Computed values

Within r²SCAN+rVV10, monoclinic CsZnInCl4 (P2_1/m, no. 11) is found to have an average volume per atom of 30 Å3/atom.
Li2SrGeSe4 (I-42m) was studied in r²SCAN, where its average volume per atom equals 24 Å3/atom.
Within GGA-PBEsol, tetragonal LaPt2In2B (P4/mmm, no. 123) is found to have an average volume per atom of 19 Å3/atom.
Within PBEsol+D3, B3 ZnO ([001] axis strained uniaxially by +4.5%) is found to have an average volume per atom of 12 Å3/atom. In the lab, unstrained ZnO (P63mc) shows a volume of 11.90 Å³/atom (293 K, diffraction).
Within r²SCAN+rVV10, tetragonal Pt3I8 (P4_12_12, no. 92) is found to have an average volume per atom of 33 Å3/atom.
monoclinic Rb4UBr7 (C2/m, no. 12) was studied in r²SCAN+U, where its average volume per atom equals 44 Å3/atom.
tetragonal Hf2Ge (I4/mcm, no. 140) ([100] axis strained uniaxially by +4.5%) was studied in HSE, where its average volume per atom equals 20 Å3/atom.
Within r²SCAN, monoclinic PbHg5Se6 (C2/m, no. 12) is found to have an average volume per atom of 26 Å3/atom.
monoclinic MoF5 (C2/m, no. 12) was studied in r²SCAN0, where its average volume per atom equals 15 Å3/atom. In experiments on MoF5 (C2/m), the volume is 14.65 Å³/atom (diffraction).
monoclinic Li2LaPuSe4 (P2/m, no. 10) was studied in r²SCAN+rVV10, where its average volume per atom equals 25 Å3/atom.
AgInSiTe4 (I-4) was studied in r²SCAN+rVV10, where its average volume per atom equals 33 Å3/atom.
Within r²SCAN, hexagonal Zr6Ru5Al7 (P6_3/mcm, no. 193) is found to have an average volume per atom of 17 Å3/atom.